Computed values

HSE06 predicts that Fe2 O4 Tm1 (C2/m, #12) (remark: 4f moments left out) has a size of the largest magnetic moment inside any iron atomic sphere of 3.88 μB and a size of the largest magnetic moment inside any oxygen atomic sphere of 0.21 μB.
r2SCAN gives Au2 Ga1 Hf1 (I4/mmm, #139) a CIELAB lightness L* of 82, a CIELAB a* of -1, a CIE 1976 b* coordinate of 2 and a C* (CIELAB color) of 2.
r2SCAN+rVV10 gives Br8 Hg1 Sn4 (C2/m, #12) a convex hull distance ΔE_hull of 65 meV/atom, a cohesive energy of 2.74 eV per atom, a mass per unit volume of 4.89 g cm⁻³ and a DFT+SOC formation energy of -0.686 eV per atom.
r2SCAN+rVV10 predicts that B1 Sb1 Se1 (R-3m, #166) has an a of 3.478 angstrom, a lattice constant c of 32.74 angstrom, a mass per unit volume of 6.145 g cm⁻³ and a mean nearest-neighbor separation of 2.472 angstrom.
r2SCAN gives a neutral silver vacancy defect in Ag2 Au1 Ca4 (R-3m, #166) (28-site supercell, all Δμ = 0 relative to the elemental phases) a defect formation energy of 0.72 eV.
HSE06 + SOC gives conduction electrons in F4 Pb1 Pd1 (I4/mcm, #140) a thermoelectric power (TEP) at 300 K with doping of 1e+18 per cubic centimetre of -500 uV/K, a thermoelectric power (TEP) at 300 K with doping of 1e+19 per cubic centimetre of -305 uV/K, a thermoelectric power (TEP) at 300 K with doping of 1e+20 per cubic centimetre of -130 uV/K and a thermoelectric power (TEP) at 300 K with doping of 1e+21 per cubic centimetre of -47 uV/K.
r2SCAN predicts that As2 Cr1 Rh1 (Pmn2₁, #31) has a number of 4p electrons per arsenic atom in filled states of 3.5 and a mean energy of the filled arsenic 4p states measured from the Fermi level of -4.31 eV.
HSE06 predicts that Bi2 Ca1 Mg2 (P-3m1, #164) has a V/N of 30.1 Å3/atom. As measured, it has a volume of 29.57 Å³/atom (173 K, diffraction).
r2SCAN+rVV10 gives Hg1 Rb1 Si1 Te3 (C2/m, #12) a computed smallest direct gap of 1.07 eV and a computed band gap including spin-orbit coupling of 0.90 eV.
r2SCAN+rVV10 gives Fm-3m LaSb(100) on P4/nmm NdOBr(001) a shortest nearest-neighbor distance across the interface of 3.65 angstrom and an interface dipole potential step ΔV of 0.18 eV.
optB88-vdW predicts that CaRu2GeAs (I4mm) has a single-crystal elastic constant C33 of 142.4 GPa, a single-crystal elastic constant C44 of 42.52 GPa, a Poisson's ratio from the Hill-averaged bulk and shear moduli of 0.288, an aggregate compressional wave velocity VP of 4.979 km/s, a vt (polycrystal) of 2.715 km/s and an elastic Debye temperature θD of 340.6 K.
r2SCAN gives Y3BiO6 (P-1) a modulus of rigidity of 32 GPa and a modulus of elasticity in tension of 83 GPa.
r2SCAN+U gives LiFeP₂O₇ (lithium iron(III) pyrophosphate) (P2₁, #4) (calculated at 300 K) an a-axis phonon thermal conductivity κph of 4.5 W m-1 K-1, a lattice thermal conductivity κl in the b direction of 3.7 W m-1 K-1 and a phonon thermal conductivity parallel to c of 4.0 W m-1 K-1.
r2SCAN+rVV10 with HSE06 band edges predicts that an interstitial hydrogen atom in As6 Ca5 Sn2 (Pbam, #55) (in the growth limit that most favours this defect) has a formation energy at the VBM for charge state +1 of 0.75 eV and a formation energy at the VBM for charge state -1 of 2.13 eV.
r2SCAN+U gives Ca1 Co1 Fe1 La1 O6 (Pc, #7) a B/G ratio of 2.07, a longitudinal speed of sound of 7.08 km/s, a transverse elastic wave velocity vt of 3.84 km/s, an average sound velocity of 4.28 km/s, a θ_Debye of 571 K and a κ_min of 1.6 W m-1 K-1.
r2SCAN+rVV10 predicts that a WTeSe/WS₂ van der Waals heterostructure has an interlayer binding energy per unit area of 17.7 meV/Å^2, an interlayer separation of 3.47 angstrom and a potential step due to the interface dipole of -0.00796 eV.